DFT results

[hybrid DFT (HSE06)] KBaB5O9 [P21/c]: lattice constant a = 6.690 Å, lattice constant b = 14.581 Å, lattice constant c = 8.584 Å, cell angle β = 104.56 degrees
[DFT (r2SCAN)] SnCdPb₂Se₄ [P2/m], Al_Cd, 1 in 4: lattice constant a = 7.407 Å, lattice constant b = 4.213 Å, lattice constant c = 7.409 Å, mean distance from the doped site to its 6 nearest neighbours = 2.720 Å, change in volume per atom = 0.166 %
[LAK] C14 HfMn2 [P63/mmc]: lattice constant a = 5.303 Å, lattice constant c = 8.509 Å; vs experiment: a = 4.995, c = 8.213 Å (MgZn2 type, X-ray powder diffraction)
[DFT (r2SCAN)] Zr3TaC2N2 [R-3m]: lattice constant a = 3.241 Å, lattice constant c = 31.75 Å, density = 8.736 g/cm³, mean distance to the nearest neighbour = 2.276 Å, shortest distance from C to its first shell of neighbours = 2.254 Å, longest distance from C to its first shell of neighbours = 2.298 Å
[AM05] CsCl-type AuCs: lattice constant a = 4.272 Å; vs experiment: a = 4.258 Å (single crystal, single-crystal structure refinement)
[hybrid DFT (HSE06)] HgRbCsO₂ [I4mm]: lattice constant a = 4.338 Å, lattice constant c = 14.51 Å, density = 5.484 g/cm³, mean distance to the nearest neighbour = 2.329 Å
[DFT (r2SCAN)] ordered Hf₀.₅Ti₀.₅Rh₃ [P4/mmm], +2.4% biaxial strain in the (001) plane: lattice constant a = 5.616 Å, lattice constant c = 3.762 Å, density = 11.81 g/cm³, mean distance to the nearest neighbour = 2.714 Å, shortest distance from Hf to its first shell of neighbours = 2.778 Å, longest distance from Hf to its first shell of neighbours = 2.808 Å
[DFT (r2SCAN)] Ta₂Ba₃O₈ [R3̄m]: lattice constant a = 6.074 Å, lattice constant c = 21.34 Å, density = 6.590 g/cm³, mean distance to the nearest neighbour = 2.031 Å, mean distance from Ba to its 4 nearest neighbours = 2.721 Å
[DFT (r2SCAN)] InY₃Mg₂ [P3̄m1]: lattice constant a = 5.347 Å, lattice constant c = 6.553 Å, density = 4.402 g/cm³, mean distance to the nearest neighbour = 3.217 Å, mean distance from Y to its 8 nearest neighbours = 3.276 Å
[DFT (r2SCAN)] Cu₂GeSe₃ [P31m]: lattice constant a = 6.829 Å, lattice constant c = 6.478 Å
[DFT (PBEsol)] Ni₃CoRu₄ [Imm2], at 5 GPa: lattice constant a = 2.601 Å, lattice constant b = 16.12 Å, lattice constant c = 4.503 Å, density = 11.24 g/cm³, mean distance to the nearest neighbour = 2.502 Å, shortest distance from Ru to its first shell of neighbours = 2.492 Å
[DFT (r2SCAN)] Ga₂Hf₆C [P4/mmm]: lattice constant a = 4.414 Å, lattice constant c = 8.545 Å, density = 12.19 g/cm³, mean distance to the nearest neighbour = 2.581 Å
[hybrid DFT (HSE06)] HfTiGe2O8 [Imm2], +0.75% biaxial strain in the (001) plane: lattice constant a = 6.431 Å, lattice constant b = 6.534 Å, lattice constant c = 5.971 Å, density = 6.614 g/cm³, mean distance to the nearest neighbour = 1.902 Å, shortest distance from Ge to its first shell of neighbours = 1.859 Å
[optB86b-vdW] FeCr2O4 [Fd-3m]: lattice constant a = 8.321 Å; vs experiment: a = 8.35 Å (chromite, spinel)
[DFT (r2SCAN)] KCd2Zn2As3 [R-3m], P substituting for As (4-fold site), 1 in 12: lattice constant a = 4.219 Å, lattice constant c = 37.75 Å, mean distance from the doped site to its 4 nearest neighbours = 2.444 Å, change in volume per atom = -0.697 %
[r2SCAN+D3(BJ)] C3S8 [P-1], at 4.5 GPa: lattice constant a = 3.946 Å, lattice constant b = 8.835 Å, lattice constant c = 11.15 Å, density = 2.590 g/cm³, mean distance to the nearest neighbour = 1.737 Å, shortest distance from C to its first shell of neighbours = 1.362 Å; vs experiment: C3S8 (P-1): a = 4.42, b = 9.136, c = 11.762 Å (X-ray diffraction, on the paper's own axes)
[DFT (r2SCAN)] Co₂B [I4/mcm]: lattice constant a = 4.920 Å, lattice constant c = 4.260 Å, density = 8.289 g/cm³, mean distance to the nearest neighbour = 2.116 Å; vs experiment: a = 5.016, c = 4.22 Å (CuAl2 type, X-ray powder diffraction), density = 8100 kg/m³
[DFT (r2SCAN)] ordered In₀.₂Ga₀.₈Sb [R3m], at 6 GPa: lattice constant a = 4.256 Å, lattice constant c = 52.33 Å, density = 6.084 g/cm³, mean distance to the nearest neighbour = 2.589 Å, shortest distance from Ga to its first shell of neighbours = 2.566 Å, longest distance from Ga to its first shell of neighbours = 2.594 Å
[r2SCAN-L] USi₃ [Pm3̄m]: lattice constant a = 4.028 Å; vs experiment: a = 4.03 Å (cubic, X-ray diffraction)
[DFT (r2SCAN)] Pd₂Ta [Immm], -1.5% uniaxial strain along [001]: lattice constant a = 2.872 Å, lattice constant b = 3.880 Å, lattice constant c = 8.316 Å, density = 14.11 g/cm³, mean distance to the nearest neighbour = 2.766 Å, shortest distance from Ta to its first shell of neighbours = 2.778 Å; vs experiment: Pd2Ta (Immm): a = 2.896, b = 3.79, c = 8.397 Å (diffraction, on the paper's own axes)
[DFT (r2SCAN)] Ga3PAsSb [P3m1], -2% uniaxial strain along [0001]: lattice constant a = 4.085 Å, lattice constant c = 39.14 Å, density = 5.129 g/cm³, mean distance to the nearest neighbour = 2.422 Å, shortest distance from Ga to its first shell of neighbours = 2.328 Å, longest distance from Ga to its first shell of neighbours = 2.619 Å
[DFT (r2SCAN)] AlFeCo₇Ta₃ [P3m1]: lattice constant a = 4.792 Å, lattice constant c = 7.700 Å, density = 11.26 g/cm³, mean distance to the nearest neighbour = 2.477 Å
[hybrid DFT (HSE06)] Au₂Y [I4/mmm]: lattice constant a = 3.725 Å, lattice constant c = 9.028 Å; vs experiment: a = 3.691, c = 8.959 Å (MoSi2 type)
[DFT (r2SCAN)] TaSi₂ [P3₁12], Zn_Si, 1 in 18: lattice constant a = 4.783 Å, lattice constant c = 6.583 Å, mean distance from the doped site to its 14 nearest neighbours = 2.845 Å, change in volume per atom = 0.577 %